Simulation summary

HSE gives pyrochlore O₇Sc₂Si₂ a calculated widest gap near the Fermi level of 5.679 eV and a calculated gap between filled and empty levels of 5.679 eV.

r2SCAN+rVV10 gives rhombohedral C₁₂H₃₀IN₆NaO₆ [R3̄] a calculated least direct gap with spin-orbit coupling of 3.92 eV.

r²SCAN gives orthorhombic AlRuY [Pnma] a width of hyperbolic range of 0.00 eV and a mean interband ε2 from 800 to 2500 nm of 40.

r²SCAN predicts that Sr2LaSbO6 [P21/c] has a highest phonon frequency of 699 cm-1, a mean phonon frequency of 293 cm-1, a Debye temperature of the mean phonon frequency of 562 K, a widest phonon gap of 65 cm-1, a zero point energy of 54.5 meV/atom and an isochoric specific heat at 298 K of 0.386 J/(g K).

DFT-LDA gives trigonal Cd₂MgS₂Te [P3m1] a formation energy of -0.78 eV per atom.

r2SCAN+rVV10 with HSE06 band edges predicts that a vacancy on the P sublattice in triclinic AgBiP₂S₆ [P1̄] (Wyckoff 2i, x = 0.06, y = 0.39, z = 0.93, growth conditions giving the defect its lowest formation energy) (remark: further charges may be stable) has a formation energy with Fermi level at valence band top (charge +1) of 0.29 eV, a formation energy with Fermi level at valence band top (charge 0) of 1.74 eV, a formation energy with Fermi level at valence band top (charge -1) of 2.34 eV, a formation energy with Fermi level at valence band top (charge -2) of 4.97 eV and a formation energy with Fermi level at valence band top (charge -3) of 5.83 eV.

r²SCAN predicts that MgPtGa5 [P4/mmm] has an electrons per atom (filled shells, Pt 5d) of 8.9, a band centre from the Fermi level (filled shells, Pt 5d) of -4.48 eV, an electrons per atom (filled shells, Ga 4s) of 1.2, a band centre from the Fermi level (filled shells, Ga 4s) of -6.41 eV, an electrons per atom (filled shells, Ga 4p) of 2.1 and a band centre from the Fermi level (filled shells, Ga 4p) of -4.24 eV.

HSE predicts that vacancy-mediated F diffusion on the O sublattice in monoclinic HfO₂ (q = +1) (remark: this method missed its lab check) has a migration barrier (within the (1 0 0) plane) of 3.15 eV.

r2SCAN+rVV10 gives the rhombohedral In₄S₈Sn (022̄1) surface [R3m] a surface energy of 0.46 J/m².

r2SCAN+U+rVV10 gives tetragonal Cl₁₀Cs₃NW₂ [I4/mmm] a sizes of spin moments (with spin-orbit coupling, W) of 0.50 μB and a sizes of spin moments (with spin-orbit coupling, N) of 0.47 μB.

r²SCAN gives hexagonal Au₂Ba [P6/mmm] a unscreened plasma energy of free electrons of 4.16 eV, a least unscreened plasma energy over polarisations of 3.20 eV, a lowest plasmon of 7.20 eV, a sunlight absorbed by an opaque piece of 53 %, a daylight through a 10 nm film of 37 % and a width of hyperbolic range of 0.00 eV.

optPBE-vdW gives the orthorhombic Pd₅V (1 0 0) surface [Cmmm] (5.8 Å slab) (remark: doubtful) a spin polarisation near the Fermi level of 51.62 %.

r²SCAN gives Ga₃La₃O₁₂Sc₂ garnet a mean surface energy of the equilibrium shape of 1.44 J/m², a flatness of the equilibrium shape of 1, an elongation of the equilibrium shape of 1, a sphericity of the equilibrium shape of 0.95 and a formation energy of a 5 nm particle of -3.074 eV per atom.

r²SCAN gives the (021) surface of Ca3SiN3F [C2/c] (ending in half a plane of Ca2N2 over Ca) a surface energy of 1.12 J/m².

r²SCAN gives tetragonal FePt₉Ta₂ [P4/mmm] a magnetic moment of 0.00 μB per atom.

EV93 predicts that trigonal Bi₂Ca₂Sr [P3̄m1] has a hole mass (harmonic mean over directions) of 0.327 m_e.

r²SCAN gives rhombohedral Pt₈Y₃Zn [R3m] a resistivity times mean free path along worst axis of 19.5 ×10⁻¹⁶ Ω m².

r²SCAN gives monoclinic In₃Mg₂MnS₈ [C2/m] (T = 600 K) a lattice thermal conductivity (a) of 1.9 W/(m K), a lattice thermal conductivity (b) of 2.4 W/(m K) and a lattice thermal conductivity (c) of 2.1 W/(m K).

r²SCAN predicts that tetragonal CaGa₂IrRu [P4/nmm] has a field gradient Vzz (Ca) of 1.02 ×10²¹ V/m², a field gradient's asymmetry (Ca) of 0.00, a quadrupole coupling size (Ca) of 1.00 MHz, a highest NQR line (Ca) of 0.215 MHz and a field gradient's asymmetry (Ru) of 0.00.

HSE gives substitutional S on the O site in orthorhombic O₇P₂Zr [Pnnm] (site multiplicity 8, Wyckoff letter h, frac. coords 0.2 0.93 0.27) (remark: The perfect crystal gains by a distortion that a defect or a carrier set off in another calculation, so it is probably unstable at 0 K, and these numbers are for the undistorted form) a transition level above valence band (+2/+1) of 0.62 eV, a transition level below conduction band (+2/+1) of 5.45 eV, a transition level above valence band (+1/0) of 1.44 eV, a transition level below conduction band (+1/0) of 4.63 eV, a transition level above valence band (0/-1) of 5.94 eV and a transition level below conduction band (0/-1) of 0.13 eV.

r2SCAN shifted to the HSE06 gap with spin–orbit coupling predicts that rhombohedral S₂Sb₂Te [R3m] has a calculated onset above band gap of 0.02 eV, an onset of direct absorption at 10 per μm of 1.26 eV, a direct absorption at 589 nm of 58 per μm and an efficiency of an ideal solar cell 0.5 μm thick by direct absorption of 23.5 %.

GGA-PBEsol gives trigonal Co₂Ni₃Pt [P3m1] (-1.2% equibiaxial strain in (0001)) a strain normal to the (0001) plane of 0.772 %.

HSE06 with spin–orbit coupling gives n-type carriers in monoclinic CdHgO₂ [C2/m] a Seebeck coefficient at 300 K (doping 1e+18 per cm³) of -373 μV/K, a Seebeck coefficient at 300 K (doping 1e+19 per cm³) of -185 μV/K and a Seebeck coefficient at 300 K (doping 1e+20 per cm³) of -55 μV/K.

r2SCAN+rVV10 predicts that monoclinic Cl₃NbSe [P2/c] has a volume of 24.8 Å³ per atom. Experimentally, it has a volume of 25.03 Å³/atom (293 K, diffraction).